We ran r2SCAN+U on BaKLaO9ReTi2 [P3m1, #156] and found that its net spin moment is 0.00 μB/atom.
We ran PBE+D3 on perovskite europium(II) titanate [Pm-3m, #221] and found that its calculated band gap Eg is 0.00 eV.
We ran DFT (r2SCAN) on P3S2TeY6 [C2/m, #12] (remark: metallic, and in good metals electrons carry most of the heat) and found that its bulk-to-shear modulus ratio is 1.51, its vl is 5.75 km/s, its shear wave velocity is 3.41 km/s, its average speed of sound is 3.78 km/s, its Debye temperature TD is 393 K and its minimum lattice contribution to the thermal conductivity is 0.85 W m-1 K-1.
When Ir2Nb3Ta3 [Pmm2, #25] is calculated with DFT (r2SCAN), the imaginary part of the interband dielectric function at 3 eV is 20 and the imaginary part of the interband dielectric function at 5 eV is 11.
We ran DFT (PBEsol) on HfTi2In3 [P-3m1] and found that its calculated band gap Eg is 0.00 eV.
When Al3La2V [R-3m, #166] is calculated with DFT (r2SCAN), the net spin moment is 0.00 μB/atom.
When Si on the B site in B2Ba2MgO6 [R-3m, #166] is calculated with r2SCAN with HSE06 band edges, the unpaired-spin count for q = +1 is 0.00, the unpaired-spin count for q = 0 is 1 and the unpaired-spin count for q = -1 is 0.00.
When Sb on the Te site in MgTe5Zn4 [P3m1, #156] is calculated with the study of a defect (r2SCAN+rVV10, along one configuration coordinate), the full width at half-maximum (FWHM) of the defect-related PL band at room temperature is 0.34 eV and the total Huang-Rhys (HR) factor of the defect centre is 18.0.
We ran r2SCAN+U on MgV4O10 [P-1] and found that its volume is 12.1 A^3/atom.
We ran DFT (r2SCAN) on La2O2Sc4Si3 [I4/mmm, #139] and found that its distance between the nearest scandium and oxygen atoms is 2.16 Å, its distance between the nearest lanthanum and oxygen atoms is 2.64 Å and its distance between the nearest scandium and silicon atoms is 2.81 Å.
We ran r2SCAN+rVV10 on hexagonal Be(10-10)/cubic Bi2Ir2O7(100) and found that its interfacial work of separation is 4.62 J/m2, its shortest distance across the interface is 1.51 Å and its interfacial contact potential is -0.0453 eV.
We ran DFT (r2SCAN) on Dy(IO3)3 [P21/c] (remark: 4f levels left out) and found that its energy above the convex hull is 0.0 meV atom⁻¹, its ρ is 5.78 g/cm3 and its formation energy per atom including spin-orbit coupling is -1.056 eV/atom. Experiment gives Dy(IO3)3 (phase not stated) a density of 5.86 g/cm³ (calculated X-ray density) and a formation enthalpy of -329 kcal/mol (298 K).
When lithium gallium disulfide [Pna21, #33] is calculated with hybrid DFT (HSE06), the calculated smallest direct gap is 4.25 eV and the calculated SOC-corrected band gap is 4.23 eV. Measurements on it find a band gap of 4.15 eV and a band gap of 4.15 eV (orthorhombic Pna21, single crystal, optical absorption).
We ran DFT (r2SCAN) on BaSrPd2As4 [Amm2] and found that its orbital-resolved DOS at EF for Ba 5d (eV⁻¹ per Ba atom) is 0.17, its orbital-resolved DOS at EF for Sr 4d (eV⁻¹ per Sr atom) is 0.14, its orbital-resolved DOS at EF for Pd 4d (eV⁻¹ per Pd atom) is 0.25, its orbital-resolved DOS at EF for As 4s (eV⁻¹ per As atom) is 0.026 and its orbital-resolved DOS at EF for As 4p (eV⁻¹ per As atom) is 0.34.
When Mo4Nb5Ta3 [I4/mmm, #139] is calculated with hybrid DFT (HSE06), the enthalpy of formation is -0.12 eV/atom.
We ran r2SCAN+rVV10 on AgAl4InTe8(100) [C2, #5] (Te (out of AlTe2) termination above AlTe (out of AlTe2) and Te, from the bulk band edges) and found that its surface electron affinity χ is 4.68 eV.
When amorphous Al2O3 covered by Pt3Al is calculated with r2SCAN with HSE06 band edges (remark: a learned potential made the glass; doubtful), the p-type Schottky barrier height is 3.373 eV.
When BNi4Pr [P6/mmm, #191] is calculated with DFT (r2SCAN), the B-site Vzz is -0.44 ×10²¹ V/m², the asymmetry parameter of the electric field gradient at B is 0.00, the magnitude of the B quadrupole coupling constant is 0.432 MHz and the highest-frequency B NQR line is 0.216 MHz.
We ran r2SCAN+rVV10 on FrI3Zn [Cmc21, #36] and found that its Fr-site Vzz is 6.64 ×10²¹ V/m², its asymmetry parameter of the electric field gradient at Fr is 0.43, its Zn-site Vzz is -2.81 ×10²¹ V/m², its asymmetry parameter of the electric field gradient at Zn is 0.34, its magnitude of the Zn quadrupole coupling constant is 8.28 MHz and its highest-frequency Zn NQR line is 2.43 MHz.
We ran DFT (r2SCAN) on TiW2 [Fmmm] and found that its shear elastic modulus is 86 GPa and its modulus of elasticity is 230 GPa.
When AgAuSe4Y2 [P-6m2, #187] is calculated with r2SCAN+rVV10, the mean atoms-in-molecules (AIM) charge on Ag is 0.31 e, the mean atoms-in-molecules (AIM) charge on Y is 1.98 e, the mean atoms-in-molecules (AIM) charge on Au is 0.07 e and the mean atoms-in-molecules (AIM) charge on Se is -1.09 e.
We ran hybrid DFT (HSE06) on B19 PtTi [Pmma, #51] (-2% biaxial strain in the (001) plane) and found that its lowest Γ-point phonon frequency excluding acoustic modes (imaginary reported as negative) is 75.74 1/cm.
When B4H16NaSc [Cmcm, #63] is calculated with hybrid DFT (HSE06), the calculated smallest direct gap is 6.42 eV and the calculated SOC-corrected band gap is 6.39 eV.
We ran optPBE-vdW on NbPd8Ti [P4/m, #83] (at 4 GPa) and found that its density of states N(E) averaged over approximately EF ± 0.2 eV is 0.875 states/eV per atom.